- SrCuSF (P4/nmm), -2.4% uniaxial strain along [001]: hybrid DFT (HSE06) average volume per atom 16.9 Å³/atom; vs measured: unstrained SrCuSF (P4/nmm): volume = 16.94 Å³/atom (diffraction)
- Ba3Cr2O6 (No. 167): r2SCAN+U energy above the convex hull 0.0 meV per atom, mass density 6.26 g/cm3
- Be3CdS3Se (R3m): hybrid DFT (HSE06) calculated direct band gap 1.932 eV
- ordered AgAl0.5Ga0.5S2 (No. 156), 1/1 SL: mBJ calculated bandgap energy 2.11 eV
- Mg5CdS6 (10-1) (No. 12), outermost layer Mg5CdS6, subsurface Mg5CdS6, from the bulk band edges: DFT (r2SCAN) surface ionization potential (IP) 5.36 eV
- SiGe(110) grown on GeSe(001): r2SCAN+rVV10 with HSE06 band edges valence band step from GeSe to SiGe 0.28 eV, conduction band step from GeSe to SiGe -0.04 eV
- orthorhombic Sr2Si (Pnma): r2SCAN shifted to the HSE06 gap zero-frequency electronic refractive index 3.52, ε∞ 12.4, real refractive index (589 nm) 4.17, double refraction at long wavelengths 0.041, Δn at 589 nm 0.733, direct absorption edge (α = 1 μm⁻¹) 0.84 eV
- Y6SnBi2Te3 (No. 12): r2SCAN+rVV10 elastic stiffness C44 65.4 GPa, elastic stiffness C55 30.7 GPa, elastic stiffness C66 27.1 GPa, elastic stiffness C15 17.6 GPa, elastic stiffness C25 -8.9 GPa, elastic stiffness C35 -7.0 GPa
- ordered MgSe0.5S0.5 (No. 166), selenium vacancy defect: r2SCAN with HSE06 band edges (remark: further charges may be stable) 0–0 transition energy for hole capture starting from charge state +1 2.05 eV, dFC (hole capture, initial charge state +1) 0.87 eV, ⟨ħω⟩ (h⁺ capture, initial q = +1) 31 meV, lower bound on the HR factor for hole capture at charge +1 27.6, classical hole capture barrier from the configuration coordinate diagram (initial charge +1) 0.40 eV, peak photon energy emitted if hole capture by the +1 charge state is radiative 1.18 eV
- Ba3InSe4Br (I4/mcm), Ba vacancy, site 8h at 0.15 0.65 0, in the growth that favours it most: r2SCAN+rVV10 with HSE06 band edges (remark: further charges may be stable) E_form (EF at midgap) -0.17 eV
- Ga2TaAsO8 (No. 65): DFT (r2SCAN) mass density 7.111 g/cm3, average nearest-neighbor distance ⟨dNN⟩ 1.888 Å, lattice parameter a 6.301 Å, lattice parameter b 6.522 Å, unit-cell parameter c 5.947 Å, average distance from the As site to its 6 nearest neighbors 1.851 Å
- HfI4 (C2/c), interstitial Hf, in the growth that favours it most: r2SCAN+rVV10 with HSE06 band edges (remark: further charges may be stable) E_form (EF at midgap) 1.27 eV
- Ca2SnS4 (100) (No. 55), slab thickness = 14.1 Å: DFT-PBEsol specific surface energy 0.88 J/m2
- ZrSSe (No. 31), two-dimensional (2D) nanosheet, 5L: rVV10 cleaving energy 0.38 J/m2
- La4Zn3Si5 (No. 187): DFT (r2SCAN) elastic shear modulus 58.5 GPa, E-modulus 142 GPa, Poisson's ratio 0.21, mass density 5.55 g/cm3, incompressibility K 81.1 GPa, universal elastic anisotropy (AU) 0.07
- Tl3TiCl7 (Cm): r2SCAN+rVV10 electric field gradient Vzz at Ti 0.32 ×10²¹ V/m², asymmetry parameter η of the Ti EFG tensor 0.77, modulus of the titanium nuclear quadrupole coupling e²Qq/h 1.94 MHz, highest Ti NQR frequency 0.389 MHz